First-principles data

- rhombohedral Na₂InPuI₆ (R3): r²SCAN+rVV10 magnetisation 0.14 T
- triclinic Np₃O₈F₂ (P1̄): r²SCAN+rVV10 magnetisation 0.056 T
- monoclinic RuV₅Te₁₂ (C2/m): r²SCAN+rVV10 magnetisation 0.18 T, spin polarisation at Fermi level 33 %
- Cu3Mn3Te2O16 (Cm): r²SCAN+U magnetisation 0.35 T, spin polarisation at Fermi level 100 %
- EuIn4 (C2/m): r2SCAN meta-GGA magnetisation 0.59 T, spin polarisation at Fermi level 21 %
- tetragonal Rh₂MnIn (P4/mmm): r2SCAN meta-GGA magnetisation 0.90 T, spin polarisation at Fermi level 16 %
- MgTi3V5O16 (P1): r²SCAN+U magnetisation 0.21 T
- orthorhombic RbCeCoS₃ (Cmcm): r²SCAN+rVV10 magnetisation 0.15 T, spin polarisation at Fermi level -100 %
- tetragonal La₁₂ZnSn₃ (P4/mmm): r2SCAN meta-GGA magnetisation 0.046 T, spin polarisation at Fermi level 2 %
- orthorhombic CaPu₂F₁₁ (Ibam): r²SCAN+U magnetisation 0.35 T
- monoclinic Ni₂Pd₄Pt₃ (C2/m): r2SCAN meta-GGA magnetisation 0.39 T, spin polarisation at Fermi level -32 %
- KCr2ThO8 (C2): r²SCAN+U magnetisation 0.053 T, spin polarisation at Fermi level 100 %
- triclinic CuH₂C₁₀O₄F₁₂ (P1̄): r²SCAN+rVV10 magnetisation 0.036 T
- triclinic Tl₂SrPu₃O₁₂ (P1̄): r²SCAN+U magnetisation 0.077 T
- Bi4CrS7 (C2/m): r2SCAN meta-GGA magnetisation 0.16 T, spin polarisation at Fermi level 90 %
- hexagonal CaY₅In₃ (P6₃/mcm): r2SCAN meta-GGA magnetisation 0.080 T, spin polarisation at Fermi level 59 %
- orthorhombic Y₄PdGa₃ (Pmm2): r2SCAN meta-GGA magnetisation 0.020 T, spin polarisation at Fermi level -3 %
- tetragonal Cr₃MnGa₂ (P4mm): r2SCAN meta-GGA magnetisation 0.073 T, spin polarisation at Fermi level -12 %
- orthorhombic CsMnZrSe₃ (Cmcm): r²SCAN+rVV10 magnetisation 0.28 T, spin polarisation at Fermi level -100 %
- orthorhombic ZrMnP (Pnma): r2SCAN meta-GGA magnetisation 0.55 T, spin polarisation at Fermi level -29 %; vs measured: saturation moment per atom 0.6333 μB (orthorhombic TiNiSi-type, single crystal, 50 K, magnetometry)
- monoclinic Tl₂UCl₆ (P2₁/c): r²SCAN+U magnetisation 0.078 T
- orthorhombic CsNiHfS₃ (Cmcm): r2SCAN meta-GGA magnetisation 0.083 T, spin polarisation at Fermi level -100 %
- rhombohedral TlCeBr₆ (R3̄): r²SCAN+rVV10 magnetisation 0.041 T, spin polarisation at Fermi level -17 %
- orthorhombic MnTh₃N₆ (Cmc2₁): r2SCAN meta-GGA magnetisation 0.076 T, spin polarisation at Fermi level 100 %
- orthorhombic Y₅Sc (Cmmm): r2SCAN meta-GGA magnetisation 0.080 T, spin polarisation at Fermi level 48 %
- monoclinic Cs₂Pa₃O₈ (C2/m): r2SCAN meta-GGA magnetisation 0.040 T, spin polarisation at Fermi level 100 %
- rhombohedral AgMoCl₆ (R3̄): r²SCAN+U+rVV10 magnetisation 0.064 T, spin polarisation at Fermi level 100 %
- Sc6Mg5Zn (Cmmm): r2SCAN meta-GGA magnetisation 0.050 T, spin polarisation at Fermi level 10 %
- PaHCl2 (R3m): r²SCAN+rVV10 magnetisation 0.28 T, spin polarisation at Fermi level 100 %
- orthorhombic V₆CoRh₅ (Immm): r2SCAN meta-GGA magnetisation 0.063 T, spin polarisation at Fermi level 10 %
- triclinic Na₃Bi₂MnSe₆ (P1̄): r²SCAN+rVV10 magnetisation 0.16 T
- triclinic C₁₄H₂₈CoN₂O₁₂ (P1̄): r²SCAN+U+rVV10 magnetisation 0.072 T